When Sc6CoGe2 [P-62m] is calculated with r2SCAN, the mean atomic volume is 20.0 Å³/atom.
We ran r2SCAN on Rb₄CdZnSn₂ [C2/m] and found that its mean atomic volume is 40.6 Å³/atom.
We ran r2SCAN on Co₃ZnGa₂ [P4/mmm] and found that its mean atomic volume is 11.7 Å³/atom.
We ran r2SCAN on ScIn₂S₄ [Imma] and found that its mean atomic volume is 23.3 Å³/atom.
We ran r2SCAN on K2FeGeTe4 [I-42m] (-1% uniaxial strain along [001]) and found that its mean atomic volume is 32.7 Å³/atom.
When Ni₃In₂SbO₈ [R3̄m] is calculated with r2SCAN, the mean atomic volume is 12.0 Å³/atom.
We ran PBEsol on LaPt4CuGa2 [C2/m] (+0.75% biaxial strain in the (001) plane) (remark: doubtful: it relaxed to a cell whose proportions differ from the given one's by over 8%) and found that its mean atomic volume is 17.2 Å³/atom.
When Y₃In₂Te₆ [R3̄m] is calculated with vdW-DF-cx, the mean atomic volume is 32.6 Å³/atom.
We ran r2SCAN on LiAgCuCl₄ [Imma] and found that its mean atomic volume is 21.1 Å³/atom.
We ran r²SCAN+rVV10 on Sc₃Se₃S [C2/m] and found that its mean atomic volume is 21.8 Å³/atom.
We ran r²SCAN+rVV10 on Li₂Bi₄Se₇ [R3̄m] and found that its mean atomic volume is 26.4 Å³/atom.
We ran r²SCAN+rVV10 on CuIn₅Te₈ [P4̄2m] and found that its mean atomic volume is 34.1 Å³/atom.
When MnIr₆Zn [P4/mmm] is calculated with r2SCAN, the mean atomic volume is 14.0 Å³/atom.
We ran r2SCAN on Ba₃Sc₂IrO₉ [Immm] and found that its mean atomic volume is 13.9 Å³/atom.
We ran PBEsol on Hg2MgTe3 [Imm2] and found that its mean atomic volume is 34.1 Å³/atom.
In the lab, GeO2 (P42/mnm) shows a volume of 9.23 Å³/atom (diffraction). We ran r2SCAN on GeO2 [I41/amd] and found that its mean atomic volume is 10.3 Å³/atom.
We ran r2SCAN on SrSc₂Pt₃ [P4/mmm] and found that its mean atomic volume is 19.8 Å³/atom.
Measurements on MgTe (P63mc) at ambient pressure find a volume of 32.42 Å³/atom (diffraction). When MgTe [F-43m] (at 4.5 GPa) is calculated with HSE06, the mean atomic volume is 30.5 Å³/atom.
We ran r2SCAN on CsRbMg2P2 [P4mm] and found that its mean atomic volume is 28.1 Å³/atom.
When AuGaS₂ [R3̄m] is calculated with PBEsol, the mean atomic volume is 19.8 Å³/atom.
We ran r²SCAN+U on NiFe₃Sb₂(PO₄)₆ [R3] and found that its mean atomic volume is 12.7 Å³/atom.
We ran r2SCAN on Hf₄Ru₃CuSb₄ [P4̄3m] and found that its mean atomic volume is 20.4 Å³/atom.
When MgTi₅Pd₆ [Immm] is calculated with r2SCAN, the mean atomic volume is 15.5 Å³/atom.
When Cu₂CdGeTeSSe₂ [Cm] is calculated with rev-vdW-DF2, the mean atomic volume is 24.3 Å³/atom.